Computed values

Compound; Symmetry; System; Method; Remark; Result; observed
orthorhombic Ba2Ge3; Imm2; -; r2SCAN; -; "wavelength of the reflectance dip 660 nm; reflectance at the dip minimum 33 %"; -
orthorhombic RbTl2AuO2; Pnnm; -; r2SCAN+rVV10; -; "electric field gradient Vzz at O 8.17 ×10²¹ V/m²; η of the EFG at O 0.34; magnitude of e²qQ/h at the O site 5.06 MHz; highest O NQR frequency 1.49 MHz"; -
SrNi2Ge2; P4/nmm; -; r2SCAN; -; "electric field gradient Vzz at Sr 1.06 ×10²¹ V/m²; η of the EFG at Sr 0.00; magnitude of e²qQ/h at the Sr site 7.84 MHz; highest Sr NQR frequency 1.31 MHz"; -
orthorhombic Sc7Ga2Te2; Imm2; -; r2SCAN; -; "unscreened plasma frequency 1.33 eV; square root of the mean-square Fermi velocity 1.69 ×10⁵ m/s; minimum plasma energy ħω_p 0.77 eV; max. plasma freq. 1.95 eV"; -
bridgmanite (magnesium metasilicate); Pnma; -; r2SCAN; -; effective mass of electrons 0.46 m0; -
hexagonal EuHg3; P6_3/mmc; -; r2SCAN; -; "ħω_p (intraband, unscreened) 4.45 eV; smallest eigenvalue of the unscreened plasma frequency tensor 4.27 eV; lowest-energy plasmon 6.69 eV; negative of the ratio of the real to the imaginary part of the permittivity at 633 nm 0.54; solar absorptance of an opaque sample 31 %; luminous transmittance of a 10 nm thick film 32 %"; -
monoclinic MgPb2SnS4; P2/m; -; ωB97X; -; calculated band gap Eg 4.22 eV; -
Ag4Te2SeS5; Amm2; -; r2SCAN+rVV10; -; worst-axis ρ0λ 246 ×10⁻¹⁶ Ω m²; -
monoclinic Na6Ge2S7; C2/c; -; HSE06; -; "calculated smallest valence-to-conduction band separation at the same k-point 3.67 eV; calculated electronic band gap Eg with SOC included 3.67 eV"; -
cubic TiVMoCo; F-43m; -; r2SCAN; -; calculated band gap Eg 0.00 eV; -
orthorhombic ZrCo5Zn7; Imm2; -; r2SCAN; -; total magnetic moment per atom 0.61 μB/atom; -
rhombohedral Ti3Ni4Zn; R-3m; -; r2SCAN; -; "superconducting transition temperature for μ* = 0.10 6.3 K; superconducting transition temperature for μ* = 0.16 3.9 K"; -
tetragonal ZrMnPt6; P4/mmm; -; r2SCAN; -; "shear modulus G 94 GPa; modulus of elasticity 247 GPa"; -
tetragonal BNH2; P4_32_12; pressurized to 2 GPa; HSE06+D3(BJ); -; V/N 8.1 Å³ per atom; BNH2 (P43212) at ambient pressure: volume = 10.14 Å³/atom (diffraction)
HfTi3Si2C6; P3m1; -; vdW-DF; doubtful: it includes the strain energy of another functional's geometry; formation energy per atom -0.25 eV/atom; -
silver orthoborate-I; -; -; HSE06; -; V/N 14.5 Å³ per atom; volume = 13.59 Å³/atom (diffraction)
orthorhombic Mg3Mn2N4; Pnma; -; r2SCAN; -; calculated band gap Eg 0.94 eV; -
tetragonal Hf2O; P4_2/mnm; -; r2SCAN+SOC; -; DOS within ~0.2 eV of EF 0.397 states/eV per atom; -
TiMnIrSi; F-43m; at 600 K; r2SCAN; -; "frequency at 50% cumulative lattice thermal conductivity 95 cm-1; frequency at 90% cumulative lattice thermal conductivity 291 cm-1"; -
Nb3TeBr4Cl3; P3m1; -; r2SCAN+rVV10; -; "electric field gradient Vzz at Cl -4.96 ×10²¹ V/m²; η of the EFG at Cl 0.21; magnitude of e²qQ/h at the Cl site 9.80 MHz; highest Cl NQR frequency 4.93 MHz"; -
film of cubic ZnSe(110) on tetragonal CuAlSe2(110); -; -; r2SCAN+rVV10 with HSE06 band edges; -; "VBO (ZnSe − CuAlSe2) -0.479 eV; CBO (ZnSe − CuAlSe2) -0.447 eV"; -
orthorhombic Ti5NbC2N4; Amm2; -; optB86b-vdW; -; DOS within ~0.4 eV of EF 0.475 states/eV per atom; -
trigonal ordered Sn0.25Si0.75; P-3m1; uniaxially strained by +1.5% along [0001]; PBEsol; -; "energy difference ΔE with respect to the unstrained lattice 2.445 meV/atom; axial stress under uniaxial loading (tensile positive) 2.286 GPa"; -
LaFeCoGe2; I-4m2; -; r2SCAN; -; formation energy per atom -0.48 eV/atom; -